DFT results

compound	space group	system	experimental value	functional	volume [Å³ per atom]
RuZnLa2O6	R-3	-	-	DFT (r2SCAN)	12.4
Zn3Rh2Ca4	C2/m	-	-	DFT (r2SCAN)	23.3
IrBaSi2	C2221	-	-	DFT (r2SCAN)	20.4
Ni8MnY3	R3m	-	-	DFT (r2SCAN)	14.3
InAl2	Pmmn	-	-	DFT-PBEsol	19.7
GaLaI	P-3m1	-	-	r2SCAN+rVV10	32.2
La3Ge2	P4/mbm	-	-	DFT (r2SCAN)	29.0
Cs4AtBr3	Cmmm	-	-	r2SCAN+rVV10	50.3
FrH	Pm-3m	-	-	r2SCAN+rVV10	29.3
Al8Pt6Mg	R-3	-	-	DFT (r2SCAN)	16.2
Zn2LiNaK2Se4	C222	-	-	DFT (r2SCAN)	24.5
VAl	P21/m	-	-	MS-B86bl	14.3
AlCoFe2	Pmmm	-	-	DFT (r2SCAN)	11.8
ordered In0.5Al0.5N	Pmc21	-	-	DFT (r2SCAN)	12.8
MoNb2Ta3	Cmmm	-	-	DFT (r2SCAN)	17.5
Al4PAs2Sb	I-42m	+1% uniaxial strain along [100]	-	PET-OMat-S (machine-learned potential)	24.4
ScMnSi	P-62m	-	-	DFT (r2SCAN)	16.5
V4Ta2TiZrGe4	Pmm2	1 + 1 superlattice	-	DFT-PBEsol	15.3
NbHf5Ba5KO18	Pmmm	-	-	DFT (r2SCAN)	14.3
Sc2N	P63mc	-	-	DFT (r2SCAN)	16.1
GaNiSc	P-62m	-	-	BEEF-vdW	15.9
L12 SnNi3	Pm-3m	-	volume 13.03 Å³/atom (diffraction)	hybrid DFT (HSE06)	12.5
AgIn2	Cmmm	-	AgIn2 (I4/mcm): volume 22.17 Å³/atom (diffraction)	DFT (r2SCAN)	22.5
Pa3SiN6	Cmc21	-	-	DFT (r2SCAN)	13.6